DFT results

According to PBEsol, MgPt2Si2Y in P-3m1 has a lowest optical phonon at the zone centre (negative if imaginary) of 82.55 cm⁻¹, a resistivity from phonons at 300 K (in the basal plane) of 17.39 μΩ cm, a resistivity from phonons at 300 K (along c) of 53.16 μΩ cm, an electron-phonon coupling constant λ of 0.617 and an electrons' mean free path at 300 K of 6.032 nm.
At the r²SCAN level, AlCa3N3 in P4/mmm (+1% uniaxial strain parallel to [001]) shows a lowest optical phonon at the zone centre (negative if imaginary) of 119.9 cm⁻¹.
According to PBEsol, Ba3O9Sc2Zr in P-3m1 has a lowest optical phonon at the zone centre (negative if imaginary) of 81.90 cm⁻¹.
According to r²SCAN+D3(BJ), PtS4Se2Sn2 in P3m1 (same cell size and shape as Ti2PtS4Se2) has a lowest optical phonon at the zone centre (negative if imaginary) of 28.88 cm⁻¹.
At the r²SCAN+rVV10 level, FMnSe in P3m1 ([11-20], [1-100] shear strain component = +2.25%) shows a lowest optical phonon at the zone centre (negative if imaginary) of 144.2 cm⁻¹.
According to PBEsol, Hf2GaC in R-3m (+1.5% uniaxial strain along [11-20]) has a lowest optical phonon at the zone centre (negative if imaginary) of 116.5 cm⁻¹.
According to rVV10, MoSSe3Ta in P3m1 has a lowest optical phonon at the zone centre (negative if imaginary) of 19.75 cm⁻¹.
According to HSE06+D3(BJ), C10H5FN2 in P-1 (pressure: 1.5 GPa) (remark: doubtful: the cell isn't fully relaxed) has a lowest optical phonon at the zone centre (negative if imaginary) of 53.56 cm⁻¹.
According to PET-MAD-S 1.6 (machine-learned potential), Cd4SSeTe2 in Pmm2 has a lowest optical phonon at the zone centre (negative if imaginary) of -37.40 cm⁻¹.
According to PBEsol, AgO2Pd in Pmmm ((001) biaxial strain, ε = -1%) has a lowest optical phonon at the zone centre (negative if imaginary) of 113.9 cm⁻¹.
According to PBEsol, Mg2Pd3Zn in P4/mmm has a lowest optical phonon at the zone centre (negative if imaginary) of 84.06 cm⁻¹.
At the rVV10 level, Sb2O3 (antimony sesquioxide) in P2_1/c ((010) biaxial strain, ε = -1.2%) shows a lowest optical phonon at the zone centre (negative if imaginary) of 33.09 cm⁻¹.
According to HSE06, AlNi6Zr in P4/mmm has a lowest optical phonon at the zone centre (negative if imaginary) of 140.5 cm⁻¹.
According to HSE12s, Al2C2Nb3W in P3m1 has a lowest optical phonon at the zone centre (negative if imaginary) of 80.18 cm⁻¹.
According to r²SCAN+rVV10, HfSe4Te4W3 in Pmm2 has a lowest optical phonon at the zone centre (negative if imaginary) of 19.71 cm⁻¹.
According to PBEsol, Al3Ni2 in Immm has a lowest optical phonon at the zone centre (negative if imaginary) of 90.72 cm⁻¹.
According to PBEsol, stannite Cu2ZnSiTe4 in I-42m (+0.75% uniaxial strain along [110]) has a lowest optical phonon at the zone centre (negative if imaginary) of 52.23 cm⁻¹.
According to LDA, AlCuZr in P6_3/mmc has a lowest optical phonon at the zone centre (negative if imaginary) of -118.4 cm⁻¹.
At the r²SCAN+rVV10 level, 3R-MoS2 in R3m shows a lowest optical phonon at the zone centre (negative if imaginary) of 287.6 cm⁻¹, a mean lattice thermal conductivity at 300 K of 67.55 W/(m K), a lattice thermal conductivity across the c axis at 300 K of 99.78 W/(m K), a lattice thermal conductivity along the c axis at 300 K of 3.089 W/(m K) and a mean lattice thermal conductivity at 300 K with a single isotope of each element of 80.02 W/(m K). In the lab, MoS2 (P63/mmc) shows a thermal conductivity of 50 W/(m K) (multilayer, approximate), a thermal conductivity of 110 W/(m K) (in the basal plane, 295 K, time-resolved magneto-optic Kerr effect) and a thermal conductivity of 4 W/(m K) (along c, bulk).
According to PBEsol, In2Rh2Sn in P-3m1 ((0001) biaxial strain, ε = +1.5%) has a lowest optical phonon at the zone centre (negative if imaginary) of 100.6 cm⁻¹.
At the PET-OMat-S (machine-learned potential) level, In2YZn in P4/mmm shows a lowest optical phonon at the zone centre (negative if imaginary) of 76.74 cm⁻¹.
According to HSE03, As3O6TlZn in R3 has a lowest optical phonon at the zone centre (negative if imaginary) of 34.01 cm⁻¹.
At the r²SCAN level, Zn2GeO4 (zinc orthogermanate) in I-42m shows a lowest optical phonon at the zone centre (negative if imaginary) of 139.1 cm⁻¹, a mean lattice thermal conductivity at 300 K of 16.93 W/(m K), a lattice thermal conductivity across the c axis at 300 K of 13.67 W/(m K), a lattice thermal conductivity along the c axis at 300 K of 23.44 W/(m K) and a mean lattice thermal conductivity at 300 K with a single isotope of each element of 17.60 W/(m K).
According to EAM (force field), AlAg2 in I4/mmm (remark: doubtful: it relaxed to a cell whose proportions differ from the given one's by over 8%) has a lowest optical phonon at the zone centre (negative if imaginary) of 131.2 cm⁻¹.